Simulation summary

MgAu9 intermetallic (space group P2/m, monoclinic)
functional: r²SCAN
volume: 17.5 Å³ per atom

VMnCoB2 (vanadium manganese cobalt boride) (space group Imm2, orthorhombic)
functional: r²SCAN
net moment: 0.37 μB per atom

Be2BPN4 (space group I-42m)
functional: r²SCAN
net moment: 0.00 μB per atom

KBaBi intermetallic (space group F-43m, cubic)
functional: r2SCAN+rVV10
density: 4.45 g/cm³
energy above competing phases: 72 meV/atom
cohesive energy: 2.77 eV/atom

AgCs2SbCl6 double perovskite (space group Fm-3m, cubic)
functional: PBEsol+D3
mean electron mass: 0.34 electron masses

B2 MgY (space group Pm-3m, cubic)
functional: GGA-PBEsol
electron-phonon coupling constant λ: 0.515
electrons' mean free path at 300 K: 2.673 nm

B2 RuSc
functional: GGA-PBE
energy of formation: -0.51 eV per atom
measured: formation enthalpy -89 kJ/mol (powder, direct synthesis calorimetry)

Fe2HfCl10 (iron hafnium chloride) (space group C2/m, monoclinic)
functional: r2SCAN+rVV10
energy to give off Cl2: 2.07 eV per molecule
mass that the first step gives off as Cl2: 5.5 %

Hf2Nb3 intermetallic (space group I4/mmm, tetragonal), wavelength: 633, thickness: 10
functional: GGA-PBE
chroma C*: 6
share of sunlight that a flat surface absorbs: 32 %
share of daylight that a film 10 nm thick passes: 34 %
width of the hyperbolic range of photon energy: 0.00 eV

AgIn3 intermetallic (space group P-6m2, hexagonal)
functional: optB88-vdW
volume: 25.1 Å³ per atom

2H-InCuO2 (space group P6_3/mmc, hexagonal), pressure: 4 GPa
functional: GGA-PBEsol
lowest optical phonon at the zone centre (negative if imaginary): 32.27 cm⁻¹
mean lattice thermal conductivity at 300 K: 26.95 W/(m K)
lattice thermal conductivity across the c axis at 300 K: 24.55 W/(m K)
lattice thermal conductivity along the c axis at 300 K: 31.74 W/(m K)
mean lattice thermal conductivity at 300 K with a single isotope of each element: 27.46 W/(m K)

LiOs2B (lithium osmium boride) (space group P6_3/mmc, hexagonal)
functional: r²SCAN
volume: 12.3 Å³ per atom

omega-phase Ti, ε_[1-100] = +0.5%, uniaxial
functional: EAM (force field)
volume: 18.1 Å³ per atom
measured: unstrained Ti (P63/mmc): volume 17.64 Å³/atom (diffraction)

In2AlSb3 (space group Imm2)
functional: PET-OMAD-S (machine-learned potential)
remark: without LO-TO splitting
top optical phonon: 298 cm⁻¹

CsPb3O6 (cesium lead oxide) (space group C2/m, monoclinic)
functional: r²SCAN
density: 6.37 g/cm³
energy above competing phases: 27 meV/atom
cohesive energy: 3.71 eV/atom
states at Fermi level: 0.12 per eV per atom

alpha-SnO (space group P4/nmm, tetragonal), atomically thin sheet, layer count 1
functional: rev-vdW-DF2
cleavage energy: 0.41 J/m²